{"compound": "Sr3OsN3", "space_group": "P63/m", "method": "r2SCAN shifted to the HSE06 gap", "static refractive index n(0)": 4.00, "high-frequency dielectric constant ε∞": 16.0, "refractive index at 589 nm": 2.01, "Δn (long-wavelength limit)": 0.202, "Δn at 589 nm": 0.540, "threshold energy for direct absorption of 1 per micrometer [eV]": 0.38}
{"compound": "Ga2Mg6Sr", "space_group": "P4/mmm", "method": "r²SCAN", "reflectance at 450 nm [%]": 73, "reflectance at 550 nm [%]": 75, "reflectance at 633 nm [%]": 72, "reflectance at 650 nm [%]": 71}
{"compound": "CaPdGe3", "space_group": "P2/m", "method": "r²SCAN", "interband ε2 averaged over 800–2500 nm": 25}
{"compound": "Cs2IrTe3O12", "space_group": "C2/m", "system": "at 300 K", "method": "r²SCAN", "phonon frequency below which 50% of the heat is carried for a grain size of 100 nm [cm-1]": 84, "phonon frequency below which 90% of the heat is carried for a grain size of 100 nm [cm-1]": 266}
{"compound": "Sn4Sb2P", "space_group": "R-3m", "method": "r2SCAN+rVV10", "modulus of rigidity (G) [GPa]": 35, "Young's modulus [GPa]": 85}
{"compound": "HfCaSb", "space_group": "P4/nmm", "method": "GGA-PBEsol", "B0 [GPa]": 67}
{"compound": "Ba2BiTaO6", "space_group": "C2/m", "system": "+1.5% uniaxial strain along [001], other dimensions held", "method": "evGW0@PBEsol", "calculated E_gap [eV]": 3.56, "experimental value": "Ba2BiTaO6 (R-3): band gap 3.2 eV (film, 40 nm, optical absorption)"}
{"compound": "InMg2LiSe4", "space_group": "Pmn21", "system": "Sn dopant on an In site", "method": "r2SCAN+rVV10 with HSE06 band edges", "(+/0) donor level above the valence band [eV]": 2.06, "(+/0) donor level below the conduction band [eV]": 1.05, "(0/-) acceptor level above the valence band [eV]": 2.45, "(0/-) acceptor level below the conduction band [eV]": 0.66}